DFT results

rocksalt HoTe by r2SCAN+rVV10 => interband ε2 (0.5 eV) 3.7, interband ε2 (0.75 eV) 2.5, interband ε2 (1 eV) 1.8, interband ε2 (1.25 eV) 1.9, interband ε2 (1.5 eV) 2.5, interband ε2 (2 eV) 3.0
Zn3BeSe4 in P-43m by r²SCAN => strongest infrared line 446 cm-1, strongest infrared line's intensity 1155 km/mol, total infrared intensity 2110 km/mol, highest polar longitudinal frequency 469 cm-1
Hf5MoZn4 in P4/mmm by r²SCAN => states at the Fermi level per eV per atom of its element (Hf 5d) 0.55, states at the Fermi level per eV per atom of its element (Mo 4d) 0.69, states at the Fermi level per eV per atom of its element (Zn 3d) 0.010
La3Pd3In2Sn in Amm2 by r²SCAN => mean Bader basin volume (La) 22.8 Å³, mean Bader basin volume (Pd) 24.7 Å³, mean Bader basin volume (In) 24.2 Å³, mean Bader basin volume (Sn) 26.1 Å³
AgSbS in Pnma, 300 K by r2SCAN+rVV10 => lattice thermal conductivity (a) 0.38 W/(m K), lattice thermal conductivity (b) 0.90 W/(m K), lattice thermal conductivity (c) 0.39 W/(m K)
SrAgIn4 in Cmcm by r²SCAN => states at the Fermi level 0.30 per eV per atom
Ag2ScZr2S6 in P-31m by r²SCAN => width of hyperbolic range 0.25 eV, mean interband ε2 from 800 to 2500 nm 0.83
ordered In0.25Al0.75BO3 in R32, electron transport by HSE06 + spin-orbit coupling => highest power factor over relaxation time (300 K) 3.1 ×10¹⁰ W/(m K² s), highest power factor over relaxation time (600 K) 8.2 ×10¹⁰ W/(m K² s), highest power factor over relaxation time (900 K) 14 ×10¹⁰ W/(m K² s)
Tm2HgSe4 in Fd-3m by HSE06 (remark: 4f levels left out) => calculated band gap 0.61 eV
ordered Sc0.6In0.4N in Immm by HSEsol => calculated band gap 2.21 eV
SrFeO3 in C2221 by r2SCAN+U shifted to the HSE06 gap => calculated onset above band gap 0.02 eV, onset of direct absorption at 10 per μm 1.06 eV, direct absorption at 589 nm 19 per μm, efficiency of an ideal solar cell 0.5 μm thick by direct absorption 30.8 %
Zn6Ga2Al in P-1 by r²SCAN => states at the Fermi level 0.28 per eV per atom
Si3Ge channel with a hafnium silicate dielectric by r²SCAN (remark: a learned potential made the glass; this method failed its lab check) => insulator density 5.170 g/cm³, insulator's optical permittivity 2.932
alpha-LiGaO2 in R-3m by r²SCAN => volume 8.8 Å³/atom; vs expt.: LiGaO2 (Pna21): volume 10.75 Å³/atom (diffraction)
alpha-GeTe in R3m, uniaxial strain ε = +1% along [1-100] by LDA => volume 26.1 Å³/atom; vs expt.: unstrained GeTe (Fm-3m): volume 27.16 Å³/atom (diffraction)
SrRhGe3 in I4mm by r²SCAN => plasma energy (a) 4.0 eV, plasma energy (c) 4.7 eV
Tl2InUI6 in R3 by r2SCAN+U shifted to the HSE06 gap => refractive index at long wavelengths 2.12, electronic permittivity 4.48, refractive index at 589 nm 2.25, birefringence at long wavelengths 0.028, birefringence at 589 nm 0.031, Abbe number 9.5
RbKCdCl4 in I4mm by r2SCAN+rVV10 => electron mass (in the ab plane) 0.42 m_e, electron mass (along c) 0.95 m_e
Mn2Pd5Si in Pbam by r²SCAN => resistivity times mean free path along worst axis 35.4 ×10⁻¹⁶ Ω m²
Ba5In5Sn in P-6m2 by r²SCAN => permittivity at 633 nm (ε1) -0.90, permittivity at 633 nm (ε2) 20
Ti4Os3Be in Im-3m by the RPA on formation and cohesion (on r2SCAN's orbitals) => cohesive energy by the RPA 6.52 eV per atom
CoPdAu2In in P3m1 by HSE06 => density of states within about 0.4 eV of the Fermi level 0.372 states/eV per atom, largest spin moment on one atom 2.155 μB
MgPdPt2O6 in Cmmm, N substituting for O, lattice site 8p, (x, y, z) = (0.21, 0.37, 0) by r2SCAN with HSE06 band edges => emission width at 300 K (hole capture at charge -1) 0.44 eV
CaCrO4 in I41/a by r²SCAN => vibrational free energy (50 K) 74 meV/atom, vibrational free energy (100 K) 73 meV/atom, vibrational free energy (200 K) 64 meV/atom, vibrational free energy (298 K) 47 meV/atom, vibrational free energy (600 K) -37 meV/atom, vibrational free energy (1000 K) -204 meV/atom